1. GaAl2Sb2As [No. 119]: DFT-PBE volume 27.7 Å³ per atom
2. VWO5 [No. 85]: constrained RPA (on PBEsol's bands without spin) repulsion U in the frontier d bands by constrained RPA 2.5 eV, ratio U/W of the frontier d bands by constrained RPA 2.22, ratio of the cost of moving an electron between two ions to its orbitals' spread by hopping 2.34
3. barium gadolinium fluoride (BaGdF5) [No. 15]: DFT-PBE volume 19.1 Å³ per atom
4. palladium difluoride (PdF2) [No. 205]: DFT-HSE06 energy of formation -1.37 eV per atom [experiment: formation enthalpy = -495 kJ/mol (cubic (fluorite-type))]
5. BaAc2Si2O8 [No. 148]: DFT-r2SCAN density 7.07 g/cm³, cohesive energy 6.62 eV/atom
6. magnesium monoxide (MgO), at 3 GPa: r²SCAN+D4 volume 9.0 Å³ per atom [experiment: MgO (Fm-3m) at ambient pressure: volume = 9.34 Å³/atom (296 K, diffraction)]
7. RhBO3 [No. 167], temperature: 300: Boltzmann equation in r²SCAN mean lattice thermal conductivity in r2SCAN at 300 K 63.1 W/(m K), lattice thermal conductivity in its worst direction at 300 K by the Boltzmann equation in r2SCAN 58.19 W/(m K), ratio of the best direction's lattice thermal conductivity to the worst's at 300 K by the Boltzmann equation in r2SCAN 1.13, mean width of the phonons, as a share of their frequency, at 300 K by the Boltzmann equation in r2SCAN 0.6 %, share of the lattice thermal conductivity that is tunnelling between modes at 300 K by the Boltzmann equation in r2SCAN 1 %
8. cesium trifluorostannate (CsSnF3) [No. 62]: DFT-r2SCAN volume 22.4 Å³ per atom [experiment: CsSnF3 (P21/c): volume = 22.72 Å³/atom (296 K, diffraction)]
9. Ca2Rh3O8 [No. 166]: DFT-r2SCAN volume 12.7 Å³ per atom
10. Na3Mn3BiP2 [No. 129]: r²SCAN+rVV10 calculated least direct gap 0.67 eV
11. La2YMnO6 [No. 14]: DFT-r2SCAN energy of formation -3.36 eV per atom
12. AuCuAl [No. 216]: DFT (LDA) density of states within about 0.2 eV of the Fermi level 0.353 states/eV per atom, mean Fermi velocity 11.76 10⁵ m/s, shear modulus (Hill average) 3.80 GPa, Young's modulus (Hill average) 11.30 GPa, elastic constant C11 142.3 GPa, elastic constant C12 125.7 GPa
13. CoRuAl2 [Fm-3m]: DFT-PBE volume 12.6 Å³ per atom
14. zinc-blende aluminum monophosphide, +1.2% shear strain between [110] and [001]: GFN1-xTB (tight binding) energy relative to the unstrained cell 0.465 meV/atom, shear stress 0.578 GPa
15. LiPaP2 [No. 14]: r²SCAN+rVV10 net moment 0.00 μB per atom
16. Ga5AlP3As3 [No. 25], +2% uniaxial strain along [001]: HSE06@PBE calculated smallest direct gap 2.034 eV
17. ScRh2In [No. 123]: DFT-PBEsol resistivity at 300 K of a square wire 8 nm wide 23.2 μΩ cm
18. KBF4 [R3m]: PBE0 energy of formation -3.15 eV per atom [experiment: KBF4 (Pnma): formation enthalpy = -1881.5 kJ/mol, or -3.2501 eV/atom (298 K)]
19. P2Se2S [No. 36]: DFT-HSE06 calculated band gap 1.75 eV
20. ordered Sc0.5In0.5N [No. 166], +5.4% shear strain between [0001] and [1-100]: PET-MAD-S 1.6 (machine-learned potential) energy relative to the unstrained cell 9.769 meV/atom, shear stress 4.924 GPa
21. NaMn2AsO [No. 99]: DFT-r2SCAN net moment 0.00 μB per atom
22. magnesium ditelluride (MgTe2) [No. 205], on the lattice of RuTe2: DFT-HSE06 (remark: doubtful: the step to a band edge, which was taken from another method's bands, may not hold here) calculated smallest direct gap 0.860 eV
23. manganic fluoride (MnF3) [No. 221]: DFT-PBE largest atomic moment 3.33 μB, magnetisation 0.81 T, size of the spin polarisation at Fermi level 100 %, lead of parallel spins over the best other order 77 meV per magnetic atom [experiment: MnF3 (monoclinic, C2/c): ordered moment = 4 μB (for Mn, 4.2 K)]
24. nickel tungsten oxide (NiWO4) [No. 13]: r²SCAN+rVV10 density 8.09 g/cm³